- TaNbRh6Co6Al2 (space group Imm2): r2SCAN+rVV10 ΔE_f -0.20 eV per atom
- Fe8Al2Si (010) surface (space group C2/m, No. 12), terminated by Fe8Al2Si over Fe8Al2Si: r²SCAN outward relaxation of surface Al atoms relative to the slab center 0.08 Å, outward relaxation of surface Si atoms relative to the slab center -0.10 Å
- Ba2GeAs2 (space group P21/c), holes: r2SCAN + SOC (remark: The undoped crystal's own electrons and holes change the coefficient by 10 μV/K or more up to 10¹⁸ per cm³ at 600 K and up to 10¹⁹ at 900 K, and the second set's often at heavier doping and lower temperature too. Those values, of which some even have their sign reversed, hang on the gap, and on giving electrons and holes the same relaxation time. r2SCAN usually makes a gap too narrow. HSE06 gives these bands a gap of 0.91 eV) Seebeck coefficient S at T = 600 K and doping concentration 1e+18 cm⁻³ 529 uV/K, Seebeck coefficient S at T = 600 K and doping concentration 1e+19 cm⁻³ 404 uV/K, Seebeck coefficient S at T = 600 K and doping concentration 1e+20 cm⁻³ 222 uV/K, Seebeck coefficient S at T = 600 K and doping concentration 1e+21 cm⁻³ 90 uV/K
- YCuHfS4 (space group Imma): PBE0+SOC calculated E_g (direct) 1.653 eV
- Zr4NbRu5 (space group P4/mmm): r²SCAN ΔE_f -0.61 eV per atom
- Tl2PaBr4Cl2 (space group C2/m, No. 12): r2SCAN+rVV10 magnetic moment on the protactinium atom 0.91 μ_B
- BaNiPuS3 (space group Cmcm, No. 63): HSE calculated band gap E_g 0.00 eV
- BeSe (space group P4/nmm, No. 129), uniaxial [100] strain of +0.5%: r²SCAN calculated band gap E_g 3.23 eV [expt.: unstrained BeSe (F-43m): band gap 4.0 eV]
- copper(001) on top of lead fluoride (111): r2SCAN+rVV10 with HSE06 band edges n-type Schottky barrier height 2.12 eV
- Ba2Tb2Co4O11 (space group P2, No. 3): r2SCAN+U C44 103 GPa, C55 58.7 GPa, C66 76.5 GPa, C15 0.5 GPa, C25 -5.5 GPa, C35 7.8 GPa
- Ca2SnVO6 (space group P2_1/c, No. 14), at T = 300 K: r2SCAN+U phonon frequency below which 50% of the heat is carried for a grain size of 100 nm 97 cm⁻¹, phonon frequency below which 90% of the heat is carried for a grain size of 100 nm 268 cm⁻¹
- Sr2MgAu4Al3 (space group P-4m2): r²SCAN density of states at the Fermi level with spin-orbit coupling 0.53 per eV per atom
- Sc2CF2 (space group P-3m1, No. 164): LDA+SOC (remark: doubtful) reciprocal of the direction-averaged inverse hole effective mass 1.041 mₑ
- K4Cu2AsSb (space group Amm2), -1% uniaxial strain along [100]: r²SCAN volume 30.1 Å3/atom
- CsLaTeBr2 (space group Cmcm, No. 63): r2SCAN+rVV10 shifted to the HSE06 gap calculated onset–gap separation (E_onset − E_gap) 0.06 eV, absorption threshold for vertical transitions at α = 10 μm⁻¹ 3.50 eV, absorption coefficient at 589 nm from direct transitions 4.6 per μm, limiting efficiency of a 0.5-micrometre-thick solar cell based on the direct absorption spectrum 24.8 %
- LaZnInSe3 (space group P2_1/m, No. 11): r2SCAN+rVV10 calculated band gap E_g 1.70 eV
- Sc2ZnB2 (space group Cmmm): r²SCAN scandium electric field gradient (V_zz) -0.92 ×10²¹ V/m², quadrupole asymmetry parameter for scandium 0.31, unsigned quadrupole coupling constant (QCC) of Sc 4.88 MHz, highest zero-field quadrupole resonance frequency of the Sc nuclei 1.03 MHz, zinc electric field gradient (V_zz) -1.39 ×10²¹ V/m², quadrupole asymmetry parameter for zinc 0.13
- spinel CdFe2O4 (space group Fd-3m, No. 227): r2SCAN+U and HSE06 ε(0) 16.3
- In6P5As (100) surface (space group C2, No. 5), 18.8-Å-thick slab: HSE mean distance to the closest neighbouring atom 2.547 Å, slab thickness between the outermost nuclei 17.23 Å, shortest interatomic distance d_min 2.515 Å
- ordered LaIn0.5Al2.5 (space group Amm2, No. 38): r²SCAN C11 148 GPa, C12 37.1 GPa, C13 37.4 GPa, C22 102 GPa, C23 41.0 GPa, C33 96.9 GPa
- AgAsSe3F6 (space group C2/m, No. 12), holes: HSE06 + SOC Seebeck coefficient S at T = 300 K and doping concentration 1e+18 cm⁻³ 664 uV/K, Seebeck coefficient S at T = 300 K and doping concentration 1e+19 cm⁻³ 466 uV/K, Seebeck coefficient S at T = 300 K and doping concentration 1e+20 cm⁻³ 272 uV/K, Seebeck coefficient S at T = 300 K and doping concentration 1e+21 cm⁻³ 88 uV/K
- Na2CsNbO4 (space group I-42m), -2% biaxial strain in the (001) plane: GGA-PBEsol min. optical phonon freq. at Γ (imag. as negative) 91.27 cm⁻¹, average electronic part of the relative permittivity 3.033, static refractive index n(0) averaged over directions 1.742, extraordinary minus ordinary refractive index 0.007
- LuCo2Ge2 (space group I4/mmm, No. 139), uniaxial [001] strain of +3%: MACE-MPA-0 (machine-learned potential) min. optical phonon freq. at Γ (imag. as negative) 31.63 cm⁻¹
- BaAg2SnSe4 (space group I222, No. 23): r2SCAN+rVV10 and r2SCAN (remark: signs depend on the cell's orientation) piezoelectric stress coefficient e14 -0.04 C/m², piezoelectric stress coefficient e25 -0.13 C/m², piezoelectric stress coefficient e36 -0.13 C/m²
- Al5N3As2 (space group Cm, No. 8): GGA-PBEsol volume 14.3 Å3/atom
- Ba3GeO (space group Pnma, No. 62): HSE calculated band gap E_g 0.59 eV [expt.: band gap 0.58 eV (orthorhombic inverse perovskite, ceramic, 300 K, diffuse reflectance)]
- NiPt2Cu2 (space group C2/m): r²SCAN density of states at the Fermi level with spin-orbit coupling 0.62 per eV per atom, E_coh with spin-orbit coupling 4.63 eV per atom
- B2 FeCo: Meep, on r2SCAN 365 nm extinction ratio as a wire-grid polarizer 39.3 dB, WGP transmittance at 365 nm 66 %
- trigonal strontium metaantimonate (11-20)/orthorhombic germanium monosulfide (100) interface: r2SCAN+rVV10 with HSE06 band edges valence band discontinuity ΔE_v (positive if higher in the film) -3.45 eV, conduction band discontinuity ΔE_c (positive if higher in the film) -0.28 eV
- TlPt2Se3 (space group P-3m1, No. 164), bromine-for-selenium substitution (BrSe): r2SCAN with HSE06 band edges (remark: further charges may be stable) emission linewidth at 300 K for hole capture by the 0 charge state 0.25 eV
- Pb6Mg2TeSSe6 (space group I4mm, No. 107): r²SCAN electron effective mass 0.16 mₑ
- Sr2CaSbN (space group P4/mmm): r2SCAN+rVV10 calculated minimum direct energy gap 0.42 eV, bandgap calculated with spin–orbit coupling (SOC) 0.37 eV